Simulation summary

[r2SCAN+rVV10] cubic Pd(110)/tetragonal AlGaAs2(100) [zincblende (110)] (remark: this method failed a lab check: work of separation): work per unit area to separate the interface into two free surfaces = 3.18 J/m^2
[hybrid DFT (HSE06)] trigonal In4SnSe7 in P-3m1: theoretical band gap = 0.00 eV
[DFT (r2SCAN)] ZnSnSbBi, (11-20) thin film, around 9 Å in thickness, indices relative to the ordered structure's axes, outermost Bi exchanged for As: ionization potential = 4.69 eV
[r2SCAN with HSE06 band edges] rhombohedral TiZrPb2O6 in R3m, Nb incorporated on the Zr sublattice: (0/+) thermodynamic transition level above the valence band edge = 3.26 eV, (0/+) thermodynamic transition level below the conduction band edge = 0.62 eV, (-/0) thermodynamic transition level above the valence band edge = 3.30 eV, (-/0) thermodynamic transition level below the conduction band edge = 0.58 eV
[hybrid DFT (HSE06)] tetragonal Tl2SCl4IBr in I4mm, keeping the Cs2SCl4IBr lattice: theoretical direct band gap = 2.622 eV
[DFT (r2SCAN)] (0 0 1)-oriented monoclinic V3Ti2C4 surface in C2/m, top layer Ti, then C: surface energy γ = 2.38 J/m^2
[DFT (r2SCAN)] PbBi3O7 in C2221: V/N = 15.3 Å³/atom
[DFT (r2SCAN)] double perovskite MoNiBa2O6 in Fm-3m: V/N = 13.0 Å³/atom; vs observed: volume 13.03 Å³/atom (diffraction)
[r2SCAN+U] rhombohedral Ni3TeO6 in R3: B_0 = 182 GPa
[revTPSS] Cs4Te3Se in Pm: ΔH_f = -0.97 eV atom⁻¹
[r2SCAN+rVV10] Fm-3m PbF2(110) on F-43m ZnTe(110): work per unit area to separate the interface into two free surfaces = 0.626 J/m^2, minimum atom–atom distance between film and substrate = 1.97 Å, interface dipole potential step ΔV = -1.31 eV
[r2SCAN shifted to the HSE06 gap] monoclinic Pt4SrAs6 in C2/c: theoretical absorption threshold measured from the band-gap energy = 0.33 eV, direct absorption onset at α = 10 μm⁻¹ = 1.37 eV, direct-transition absorption coefficient α(589 nm) = 33 per μm, ideal solar cell efficiency η (thickness L = 0.5 μm, direct absorption) = 9.6 %